## tetragonal In5CuS8 (P-42m, No. 111)
DFT (r2SCAN) results
r2SCAN Eg w/o SOC: 0.72 eV
measured: In5CuS8 (alloy, Fd-3m): band gap = 1.35 eV (0 K, intrinsic resistivity and Hall effect)

## orthorhombic MnNaKH9 (Pnma, No. 62)
DFT (r2SCAN) results
absolute value of the nuclear quadrupole coupling constant of sodium: 0.511 MHz
highest nuclear quadrupole resonance frequency of sodium: 0.266 MHz
Vzz(Mn): -0.53 ×10²¹ V/m²
asymmetry parameter of the electric field gradient at Mn: 0.89
absolute value of the nuclear quadrupole coupling constant of manganese: 4.24 MHz
highest nuclear quadrupole resonance frequency of manganese: 1.14 MHz

## ML SnO in contact with TaSe2
r2SCAN+rVV10 with HSE06 band edges results
remark: this method failed a lab check: a barrier's change between two contacts, against spectra
Schottky barrier height for electrons: 3.03 eV
Schottky barrier height for holes: 0.960 eV

## cubic GaPdCoSc (F-43m, No. 216)
DFT (r2SCAN) results
calculated band gap: 0.00 eV